| formula | symmetry | case | method | remark | result | experiment |
|---|---|---|---|---|---|---|
| orthorhombic cadmium selenide | Cmc2₁ | - | Stillinger-Weber (force field) | - | V/N 27.7 Å^3/atom | CdSe (P63mc): volume = 28.05 Å³/atom (diffraction) |
| orthorhombic Re₂FeB | Cmcm | - | r²SCAN | - | V/N 11.7 Å^3/atom | - |
| orthorhombic Cs₂Ag₂ZrTe₄ | C222 | - | HSE06 with spin-orbit coupling | - | minimum direct gap minus fundamental gap from HSE06 with spin-orbit coupling 0.33 eV; spin–orbit lowering of the HSE06 gap E_g 0.03 eV | - |
| orthorhombic Na₄Si₅O₁₂ | Ima2 | - | r²SCAN | - | high-frequency dielectric constant 2.26 | - |
| InSe | - | sheet, two layers, turned 180°, Se over Se | PBE+D3(BJ) | - | computed minimum direct band gap 1.255 eV | - |
| monoclinic SnGeBi₄Se₈ | Cm | 2D form, number of layers: 1 | PBE+D3(BJ) | - | cleavage energy E_cl 0.44 J/m2 | - |
| orthorhombic AgHgSBr | P2₁2₁2₁ | - | r2SCAN+rVV10 | - | mass per unit volume 6.72 g/cc; decomposition energy (negative if stable) 15 meV per atom; atomization energy per atom 2.46 eV atom⁻¹ | AgHgSBr (orthorhombic): density = 6.59 g/cm³ (X-ray density) |
| ZrTi4N5 | C2/m | - | r²SCAN | - | bulk modulus K 277 GPa | - |
| rhombohedral LiO₃Br | R3m | - | PBE | without LO-TO splitting | highest optical phonon frequency at Γ 752 cm^-1 | - |
| tetragonal Tl₃ZnBr₅ | I4/mcm | - | r2SCAN+rVV10 | - | V/N 30.7 Å^3/atom | - |
| NiReSbO6 | P42nm | - | r²SCAN | - | magnetic moment per atom 0.00 Bohr magnetons per atom | - |
| Li2ScTa2N5 | C2/m | - | r²SCAN | - | mass per unit volume 7.90 g/cc; decomposition energy (negative if stable) 30 meV per atom; atomization energy per atom 6.13 eV atom⁻¹ | - |
| 4H polytype of SiC containing 10^17 Al dopant atoms/cm³ after 1400 °C growth in a 10^−1 bar hydrogen ambient with anion share 0.5 followed by annealing at 1200 °C | - | - | VASP (PBEsol) | hydrogen from H2 or its compound with the anion, whichever gives it the lower chemical potential | log10 of the free hole concentration p in cm⁻³ 16.73; μ − μ_sat -1.30 eV | - |
| rhombohedral In₂Al₃N₅ | R3̄m | - | LAK | - | computed largest energy gap near the Fermi level 3.082 eV; computed E_gap (HOMO-LUMO) 3.082 eV | - |
| Os2TlP2 | I4/mmm | - | r2SCAN+rVV10 | - | mass per unit volume 10.58 g/cc; decomposition energy (negative if stable) 285 meV per atom; atomization energy per atom 5.41 eV atom⁻¹; density of states at the Fermi level 0.50 per eV per atom | - |
| SrPbPI | - | sheet, two layers, parallel, Pb over Sr | rev-vdW-DF2 | - | interlayer binding energy of the bilayer 0.254 J/m2 | - |